| Compound | Space group | Case | measured | Functional | Remark | Result |
|---|---|---|---|---|---|---|
| tetragonal RhSrSi₃ | No. 107 | - | - | r2SCAN | - | formation energy from the elements -0.6 eV/atom |
| TbB3O6 | P63 | - | TbB3O6 (C2/c): volume 9.72 Å³/atom (293 K, diffraction) | PBE | - | volume 9 Å^3/atom |
| TiN | - | -1.2% uniaxial strain along [110] | - | SevenNet-0 (machine-learned potential) | - | strain energy 1.312 meV/atom; uniaxial stress (tension positive) -3.658 GPa |
| tetragonal NiW₄Si₃ | No. 140 | - | - | r2SCAN | - | calculated density 13.39 g/cm³; energy above the convex hull of competing phases 67 meV/atom; cohesive energy 6.52 eV/atom; N(EF) 0.47 per eV per atom |
| Tl2MgCl2F2 | I4/mmm | - | - | r2SCAN+rVV10 | - | net spin moment 0.0 μ_B/atom |
| tetragonal WGeSi | No. 129 | - | - | phonons alone in r2SCAN, at 300 K | - | electron mean free path λ at room temperature (r2SCAN) 36.4 nm |
| tetragonal Ga₄Pd₂Mn | No. 131 | - | - | r2SCAN | - | largest local moment 3.15 μ_B; saturation magnetisation μ_0M_s 0.00 T; absolute spin polarisation at the Fermi level 0.0 %; energy advantage of parallel spin alignment over the best alternative arrangement -121 meV per magnetic atom |
| trigonal Be₂CaSb₂ | No. 164 | - | - | PBEsol | without LO-TO splitting | highest Γ-point phonon frequency 416 1/cm |
| cubic perovskite PbKBr₃ | No. 221 | - | - | r2SCAN | - | volume 41 Å^3/atom |
| tetragonal Sn₂Mg₂Ba | No. 129 | - | - | r2SCAN, for the best-conducting or the mean polarisation | - | lowest plasmon energy for the most conductive or the average polarisation 11.16 eV |
| orthorhombic AgLi₂NaSe₂ | No. 72 | - | - | HSE06 | - | formation energy from the elements -1.0 eV/atom |
| orthorhombic GaTeCl | No. 58 | ultrathin sheet, 3 layers | - | PET-OMat-S+D3(BJ) (machine-learned potential) | - | cleaving energy 0.3 J/m2 |
| trigonal Bi₂K₃Cl₉ | No. 150 | - | - | HSE06 | - | calculated Eg (direct) 4.17 eV |
| orthorhombic UO₂(O₂)·2H₂O | No. 62 | - | - | r2SCAN+rVV10 | - | net spin moment 0.0 μ_B/atom |
| D022 Al₃Ta | - | at 6 GPa | - | PBE | - | DOS near EF (about ±0.2 eV) 0.151 states/eV per atom; ⟨vF⟩ 3.549 10⁵ m/s |
| tetragonal ordered Ta₀.₅Nb₀.₅C | No. 123 | - | - | PBEsol | - | DOS near EF (about ±0.2 eV) 0.332 states/eV per atom; ⟨vF⟩ 8.658 10⁵ m/s; G_Hill 209.2 GPa; VRH Young's modulus 519.0 GPa; elastic constant C11 593.5 GPa; elastic constant C12 252.3 GPa |
| Si: the Si(001) surface with 2 Br and 1 H added, and 2 Si removed, structure 9d7768 | - | - | - | PBEsol | - | E − E_start 0.60 eV |
| PdAuGaSb | P3m1 | - | - | PBEsol | - | volume 19 Å^3/atom |
| TiMo | Pm-3m | - | - | PBE | - | formation energy from the elements 0.0 eV/atom |
| orthorhombic RbBH₄ | No. 62 | - | - | r2SCAN | - | net spin moment 0.0 μ_B/atom |
| rhombohedral GeSb₂Te₄ | - | - | formation enthalpy -0.1172 eV/atom (layered tetradymite-like, 298 K, silver-saturated, extrapolated from 455-505 K, EMF of galvanic cells) | vdW-DF3-opt2 | - | formation energy from the elements -0.1 eV/atom |
| triclinic N₂S₄O₄ | No. 1 | - | - | r2SCAN+D4 | - | calculated density 2.22 g/cm³; energy above the convex hull of competing phases 340 meV/atom |
| PdB | Cmcm | - | - | r2SCAN | - | calculated density 9.34 g/cm³; cohesive energy 5.16 eV/atom; N(EF) 0.353 per eV per atom |
| orthorhombic Zn₂Cu₃Ca | No. 65 | - | - | PBEsol | - | calculated density 6.52 g/cm³; N(EF) 0.45 per eV per atom |
| rhombohedral AlBN₂ | No. 160 | -2% biaxial strain in the (11-20) plane | - | PBE0@PBE | - | calculated lowest direct band-gap energy E_dir 5.979 eV |
| triclinic TlC₄N₃ | No. 2 | - | - | r2SCAN | - | total (electronic + ionic) dielectric constant 7 |
| rhombohedral Mn₃Ca₂O₈ | No. 166 | - | - | derived from a Pourbaix diagram (r2SCAN+rVV10, with tabulated energies of ions and oxides) | - | maximum Pourbaix decomposition energy per Mn atom at pH 14 from 0.6 to 1.5 V 0.69 eV |
| MoSi2-type Pd₂Hf | - | - | - | r2SCAN | - | volume 17 Å^3/atom |
| tetragonal TlICl | No. 129 | - | - | r2SCAN+rVV10 | - | net spin moment 0.0 μ_B/atom |
| VCl2 | Fd-3m | - | VCl2 (P-3m1): density 3.09 g/cm³ (293 K) | r2SCAN+U+rVV10 | - | calculated density 3.11 g/cm³; energy above the convex hull of competing phases -225 meV/atom |
| trigonal AlPbGeH | No. 156 | - | - | PBEsol | - | DOS near EF (about ±0.2 eV) 0.118 states/eV per atom |
| Th2SiP | R-3m | wavelength: 633, thickness: 10 | - | PBEsol | - | minimum plasma energy over polarizations 3.87 eV; principal plasma energy ratio ħω_p,mid/ħω_p,max 0.92; reflectivity at 633 nm 41 %; LSPR quality factor −ε′/ε″ (λ = 633 nm) 0.00; CIELAB L* 71; red–green coordinate a* -2 |